Calculated properties

- BeTa2 (space group I4/mcm), (101) surface, 5.6 Å film: PBEsol DOS near E$_{F}$ (about ±0.2 eV) 1.145 states/eV per atom
- rock-salt ScN (space group Fm-3m), +0.75% biaxial strain in the (001) plane: PBEsol DOS near E$_{F}$ (about ±0.2 eV) 0.028 states/eV per atom, E(ε) − E(0) 1.831 meV atom⁻¹, avg. in-plane stress (+ = tension) 3.427 GPa
- zinc-blende GeSn, biaxially strained by +1.5% in the (001) plane: LDA DOS near E$_{F}$ (about ±0.2 eV) 0.071 states/eV per atom
- rock-salt LaTe (space group Fm-3m), at 3 GPa: r2SCAN DOS near E$_{F}$ (about ±0.2 eV) 0.639 states/eV per atom, average Fermi velocity 7.008 10⁵ m/s, directionally averaged bare plasma frequency 5.167 eV, product of resistivity and electron mean free path, averaged over directions 13.77 10⁻¹⁶ Ω m²
- AlCu (space group R$\bar{3}$m, rhombohedral), (11$\bar{2}$0) slab, 4.1 Å thick layer: LDA (remark: doubtful) DOS near E$_{F}$ (about ±0.2 eV) 0.607 states/eV per atom
- CNaPt$_{3}$ (space group P6/mmm, hexagonal): PBE DOS near E$_{F}$ (about ±0.2 eV) 0.222 states/eV per atom
- C54-Si$_{2}$Ti, at 6 gigapascals: PBEsol DOS near E$_{F}$ (about ±0.2 eV) 0.353 states/eV per atom, directionally averaged bare plasma frequency 5.251 eV, product of resistivity and electron mean free path, averaged over directions 11.91 10⁻¹⁶ Ω m² [lab value: Si2Ti (Fddd) at ambient pressure: plasma energy = 4.2 eV (Drude fit to optical constants)]
- CNNbTa (space group P3m1, trigonal), using the TaMoCN cell parameters: BLYP DOS near E$_{F}$ (about ±0.2 eV) 0.515 states/eV per atom, average Fermi velocity 4.041 10⁵ m/s
- NiAs-type CuSn, +2.4% (0001) biaxial strain, out-of-plane dimension fixed: r2SCAN DOS near E$_{F}$ (about ±0.2 eV) 0.312 states/eV per atom, average Fermi velocity 11.60 10⁵ m/s, directionally averaged bare plasma frequency 8.199 eV, basal-plane Drude plasma energy ħω_p 8.510 eV, bare c-axis plasma frequency ω$_{p}$,c 7.538 eV, product of resistivity and electron mean free path, averaged over directions 9.175 10⁻¹⁶ Ω m²
- L12 Fe$_{3}$Ga (space group Pm$\bar{3}$m, cubic), biaxially strained by -0.75% in the (001) plane: PBEsol DOS near E$_{F}$ (about ±0.2 eV) 0.522 states/eV per atom, average Fermi velocity 2.628 10⁵ m/s, spin polarisation in the vicinity of the Fermi level -9.78 %, highest spin moment of any atom 2.304 Bohr magnetons, E(ε) − E(0) 0.595 meV atom⁻¹, avg. in-plane stress (+ = tension) -0.986 GPa [lab value: unstrained Fe3Ga (Fm-3m): ordered moment = 2.18 μB (for Fe, 298 K, site D)]
- rutile O$_{2}$Rh: LDA DOS near E$_{F}$ (about ±0.2 eV) 0.565 states/eV per atom
- rock-salt HfN (space group Fm-3m), (001) surface, 6.8 Å film: PBE DOS near E$_{F}$ (about ±0.2 eV) 0.344 states/eV per atom